Simulation summary

| Crystal | Space group | System | Method | Remark | Result | measured |
|---|---|---|---|---|---|---|
| MgSnF4 | Cmc2_1 | - | r²SCAN | - | splitting of the top two valence bands 0.00 eV | - |
| Th6Mg23(110) surface | Fm-3m | 2 Th termination above Th2Mg11 and, on the other side, 2 Mg termination above 2 Mg | r²SCAN | - | γ_avg 0.98 J m⁻²; mean surface stress (fxx + fyy)/2 (tension positive) 0.3 N/m | - |
| chalcopyrite silver thiogallate(110) surface | - | S termination above AgGa, from the bulk band edges | r²SCAN | - | VBM depth below vacuum 6.07 eV | - |
| Ti3TaFe2 | P4/mmm | - | r²SCAN | - | Curie temp. 338 K; molecular-field ordering temperature 434 K; θCW 434 K | - |
| selenium (Se) | R-3 | at p = 1.5 GPa | PET-OMat-S+D3(BJ) (machine-learned potential) | - | V/N 24.3 Å3/atom | Se (R-3) at ambient pressure: volume = 27.51 Å³/atom (diffraction) |
| ordered CaPt2Ga0.5Al1.5 | P-4m2 | - | r²SCAN | - | imaginary part of the interband dielectric function at 0.5 eV 101; imaginary part of the interband dielectric function at 0.75 eV 70; imaginary part of the interband dielectric function at 1 eV 35; imaginary part of the interband dielectric function at 1.25 eV 28; imaginary part of the interband dielectric function at 1.5 eV 22; imaginary part of the interband dielectric function at 2 eV 12 | - |
| SrNiSn | C2/m | - | HSE | - | calculated bandgap energy 0.00 eV | - |
| Ca2PdZn | P21/m | - | r²SCAN | - | average Bader volume per Ca atom 16.1 Å^3; average Bader volume per Pd atom 37.0 Å^3; average Bader volume per Zn atom 30.4 Å^3 | - |
| NiFeO3 | R3 | - | r2SCAN+U | - | in-plane (ab) hole effective mass 4.1 m0; hole effective mass along [001] 3.6 m0 | - |
| ZrPoTe | P63mc | - | rev-vdW-DF2 | - | power reflection coefficient at 589 nm 31.83 %; real part of the complex refractive index at 589 nm 2.760; imaginary part of the refractive index at 589 nm 1.434; real part of the complex refractive index at 193 nm 1.678; imaginary part of the refractive index at 193 nm 1.709 | - |
| As in place of Si at the interface of TiN(111) on Si(111) | - | 0.65×10¹⁴ per cm² | r²SCAN | an idealized interface; this method failed its lab check | ΔΦBn (doped − undoped) -0.01 eV | - |
| FrMnSe2 | C2/c | - | r2SCAN+rVV10 | - | Mn–Se nearest-neighbor distance 2.39 Å; Fr–Se nearest-neighbor distance 3.74 Å | - |